{"compound": "Cu6 Pd12 Te1", "space_group": "R-3, rhombohedral", "method": "r²SCAN", "Bader volume averaged over Pd sites [Å3]": 15.4, "Bader volume averaged over Cu sites [Å3]": 11.5, "Bader volume averaged over Te sites [Å3]": 17.4}
{"compound": "ZnAlSbTe", "space_group": "Pmm2", "method": "r²SCAN+rVV10", "atomic volume [Å^3/atom]": 28.7}
{"compound": "BaPdPtSb2", "space_group": "I4/mmm", "method": "PBEsol + SOC", "electron-phonon coupling parameter λ_ep": 0.50, "relative contribution of the three lowest phonon branches to λ [%]": 30, "superconducting transition temperature [K]": 0.65, "anisotropic superconducting transition temperature [K]": 0.75, "Tc (McMillan) [K]": 0.76, "T_c^AD [K]": 0.78}
{"compound": "InSiS3", "space_group": "C2/m", "system": "As on S's site, site 4i at 0.43 0 0.74, in the growth that favours it most", "method": "r²SCAN+rVV10 with HSE06 band edges", "E_form (E_F at midgap) [eV]": 1.03}
{"compound": "Mo1 Ta3 W1", "space_group": "P-1, triclinic", "method": "r²SCAN", "D(E_F) with spin-orbit interaction [per eV per atom]": 0.82}
{"compound": "Na3 O8 V1", "space_group": "I-42m, tetragonal", "method": "PBEsol", "highest phonon frequency at q = 0 for the cell used in the calculation [1/cm]": 952.0}
{"compound": "ordered Zn1.5Hg0.5WO4", "space_group": "P1, triclinic", "system": "uniaxially strained by +2.4% along [001]", "method": "PBEsol", "softest optical mode frequency at q = 0 (negative if unstable) [1/cm]": 30.95, "average electronic part of the relative permittivity": 6.984, "polarization-averaged long-wavelength refractive index": 2.643}
{"compound": "Y2NiAuC", "space_group": "P4/mmm", "method": "r²SCAN", "average Bader charge of Y [e]": 1.76, "average Bader charge of Ni [e]": -0.19, "average Bader charge of Au [e]": -1.69, "average Bader charge of C [e]": -1.65}
{"compound": "Co1 K5 O2 S1", "space_group": "P4/mmm, tetragonal", "method": "r²SCAN+rVV10", "in-plane (ab) hole effective mass [m₀]": 17}
{"compound": "Ag15 Ca2 Sr2", "space_group": "R-3m, rhombohedral", "method": "r²SCAN", "reflectivity at 450 nm [%]": 65, "reflectivity at 550 nm [%]": 77, "reflectivity at 633 nm [%]": 81, "reflectivity at 650 nm [%]": 81}
{"compound": "La2O2Se (lanthanum oxyselenide)", "space_group": "P-3m1, trigonal", "method": "r²SCAN", "atomic volume [Å^3/atom]": 20.8, "experimental value": "volume = 20.44 Å³/atom (diffraction)"}
{"compound": "hexagonal NiSb(10-11)/cubic SrS(100) interface", "method": "r²SCAN+rVV10", "shortest film–substrate distance [Å]": 2.12, "dipole potential step across the interface [eV]": 1.26}
{"compound": "In1 Mg1 Na1 O12 S3", "space_group": "R3c, rhombohedral", "method": "r²SCAN", "Mg quadrupolar coupling constant C_Q (absolute value) [MHz]": 0.613, "frequency of the uppermost Mg NQR line [MHz]": 0.184, "principal component of the electric field gradient at the indium site [×10²¹ V/m²]": 1.39, "electric field gradient asymmetry η at the indium nucleus": 0.00, "In quadrupolar coupling constant C_Q (absolute value) [MHz]": 26.0, "frequency of the uppermost In NQR line [MHz]": 4.33}
{"compound": "Gd1 Nb2 O6", "space_group": "P-1, triclinic", "method": "r²SCAN", "principal component of the electric field gradient at the gadolinium site [×10²¹ V/m²]": 16.6, "electric field gradient asymmetry η at the gadolinium nucleus": 0.76, "Gd quadrupolar coupling constant C_Q (absolute value) [MHz]": 510, "frequency of the uppermost Gd NQR line [MHz]": 278}
{"compound": "NaCu2NbS4", "space_group": "Ama2", "method": "r²SCAN + SOC", "ratio of a-axis electrical conductivity to relaxation time at 900 K without doping [×10¹⁸ per Ω m s]": 0.00015, "intrinsic b-axis conductivity normalised by the relaxation time τ at 900 K [×10¹⁸ per Ω m s]": 7.8e-06, "σ_cc/τ at zero doping and T = 900 K [×10¹⁸ per Ω m s]": 8.9e-05}
{"compound": "Ni1 P1 V6", "space_group": "P-3, trigonal", "method": "r²SCAN", "formation energy [eV/atom]": -0.42}
{"compound": "La4RhIn3", "space_group": "P4/mmm", "method": "r²SCAN", "theoretical density [g/cm3]": 7.26}
{"compound": "SrNiIn4", "space_group": "Cmcm", "method": "r²SCAN", "formation energy [eV/atom]": -0.40}
{"compound": "C2H3K2O5P", "space_group": "P2_1/c, monoclinic", "method": "r²SCAN+rVV10", "phonon contribution to the Helmholtz free energy (T = 50 K) [meV atom⁻¹]": 141, "phonon contribution to the Helmholtz free energy (T = 100 K) [meV atom⁻¹]": 139, "phonon contribution to the Helmholtz free energy (T = 200 K) [meV atom⁻¹]": 130, "phonon contribution to the Helmholtz free energy (T = 298 K) [meV atom⁻¹]": 116, "phonon contribution to the Helmholtz free energy (T = 600 K) [meV atom⁻¹]": 45, "phonon contribution to the Helmholtz free energy (T = 1000 K) [meV atom⁻¹]": -94}
{"compound": "Ta4AlC3 MAX phase", "method": "HSE06", "atomic volume [Å^3/atom]": 12.6, "experimental value": "volume = 12.64 Å³/atom (293 K, diffraction)"}
{"compound": "Bi1 C3 Ti4(11-20)", "space_group": "R-3m, rhombohedral", "system": "6.3 Å thick film", "method": "HSE06", "calculated band gap [eV]": 0.00}
{"compound": "HgBe7S5Se3", "space_group": "P3m1", "method": "vdW-DF2", "effective mass of electrons [m₀]": 0.81}
{"compound": "Ag1 Al2 Ga2 Y1", "space_group": "P-3m1, trigonal", "method": "r²SCAN", "unscreened intraband plasma energy [eV]": 3.98, "energy of the lowest-lying plasmon [eV]": 14.09, "quasi-static Q_LSPR (−ε_1/ε_2) at 633 nm": 0.07, "percentage of solar radiation absorbed by an opaque slab [%]": 37, "VLT (10 nm film) [%]": 16, "hyperbolic window width [eV]": 0.00}
{"compound": "Ac2 Co1 Fe1 O6", "space_group": "P4/mmm, tetragonal", "method": "r²SCAN+U", "electron density-of-states effective mass [m₀]": 6.4, "N_C (300 K) [per cm³]": 4.1e+20, "gap to the next-higher conduction band in the same spin channel [eV]": 0.04, "hole effective mass [m₀]": 0.91, "effective hole mass for density of states calculations [m₀]": 2.7, "VB effective density of states at room temperature [per cm³]": 1.1e+20}